Calculated properties

When CsMgAuS₂ [Cmme, orthorhombic] is calculated with r²SCAN+rVV10, the modulus of rigidity is 13.1 GPa, the Young's modulus is 34.0 GPa, the Poisson coefficient is 0.30, the mass per unit volume is 5.24 g/cm³, the B is 27.8 GPa and the universal anisotropy factor AU is 0.85.

When ErCoC₂ [Amm2, orthorhombic] is calculated with r²SCAN, the modulus of rigidity is 107 GPa and the Young's modulus is 270 GPa.

We ran r²SCAN+rVV10 on ZnNb₄Te₈ [F4̄3m, cubic] and found that its modulus of rigidity is 33.9 GPa, its Young's modulus is 85.2 GPa, its Poisson coefficient is 0.26, its mass per unit volume is 6.91 g/cm³, its B is 58.6 GPa and its universal anisotropy factor AU is 0.05.

We ran r²SCAN on Y₆PdSe₃S₂ [C2/m, monoclinic] and found that its modulus of rigidity is 42.9 GPa, its Young's modulus is 109 GPa, its Poisson coefficient is 0.27, its mass per unit volume is 5.61 g/cm³, its B is 80.5 GPa and its universal anisotropy factor AU is 1.0.

When Y2Zr2O5Se2 [I4/mmm] is calculated with r²SCAN, the modulus of rigidity is 52.3 GPa, the Young's modulus is 137 GPa, the Poisson coefficient is 0.31, the mass per unit volume is 5.18 g/cm³, the B is 121 GPa and the universal anisotropy factor AU is 0.84.

We ran r²SCAN on CaScNi2Ge2 [P-3m1] and found that its modulus of rigidity is 52.7 GPa, its Young's modulus is 132 GPa, its Poisson coefficient is 0.25, its mass per unit volume is 5.52 g/cm³, its B is 84.3 GPa and its universal anisotropy factor AU is 0.69.

We ran r²SCAN on Er2Fe17C3 [R-3m] and found that its modulus of rigidity is 82.3 GPa, its Young's modulus is 210 GPa, its Poisson coefficient is 0.27, its mass per unit volume is 8.06 g/cm³, its B is 155 GPa and its universal anisotropy factor AU is 0.04.

When α-LaB₃O₆ is calculated with r²SCAN+rVV10, the modulus of rigidity is 57.8 GPa and the Young's modulus is 152 GPa.

When Mg₆CrVO₈ [P4/mmm, tetragonal] is calculated with r²SCAN+U, the modulus of rigidity is 113 GPa, the Young's modulus is 279 GPa, the Poisson coefficient is 0.23, the mass per unit volume is 4.07 g/cm³ and the universal anisotropy factor AU is 0.10.

We ran r²SCAN on V4Al5 [C2/m] and found that its modulus of rigidity is 85.2 GPa, its Young's modulus is 206 GPa, its Poisson coefficient is 0.21, its mass per unit volume is 4.24 g/cm³, its B is 117 GPa and its universal anisotropy factor AU is 1.1.

We ran r²SCAN+rVV10 on SbAs [R3̄m, rhombohedral] and found that its modulus of rigidity is 29 GPa and its Young's modulus is 71 GPa.

When Sr₂CuSF₃ [P4/nmm, tetragonal] is calculated with r²SCAN, the modulus of rigidity is 35 GPa and the Young's modulus is 92 GPa.

We ran r²SCAN on Sc₄SbTe₃ [Pm3̄m, cubic] and found that its modulus of rigidity is 36 GPa and its Young's modulus is 93 GPa.

We ran r²SCAN+rVV10 on C8H18ClLiN2O4 [Fdd2] and found that its modulus of rigidity is 6.5 GPa, its Young's modulus is 17.1 GPa, its Poisson coefficient is 0.31, its mass per unit volume is 1.33 g/cm³, its B is 13.7 GPa and its universal anisotropy factor AU is 3.3.

When GeO₂ [Fdd2, orthorhombic] is calculated with r²SCAN, the modulus of rigidity is 23 GPa and the Young's modulus is 54 GPa. As measured, GeO2 (amorphous) has a shear modulus of 18.7 GPa (glass, listed for glass transition range). As measured, GeO2 (amorphous, vitreous) has a Young's modulus of 45 GPa (77 K).

We ran r²SCAN on beta-brass (CuZn) [Pm-3m] and found that its modulus of rigidity is 40.1 GPa, its Young's modulus is 110 GPa, its Poisson coefficient is 0.37, its mass per unit volume is 8.61 g/cm³, its B is 136 GPa and its universal anisotropy factor AU is 12. Measurements on it find a shear modulus of 36.9 GPa (298 K, Hill average of single-crystal elastic constants, ultrasonic), a Poisson's ratio of 0.356 (298 K, adiabatic, Hill average of single-crystal elastic constants, ultrasonic), a density of 8.32 g/cm³ (zhanghengite, calculated from X-ray cell) and a bulk modulus of 116.2 GPa (from measured elastic constants). Measurements on CuZn (bcc) find a Young's modulus of 98.067 GPa (polycrystal).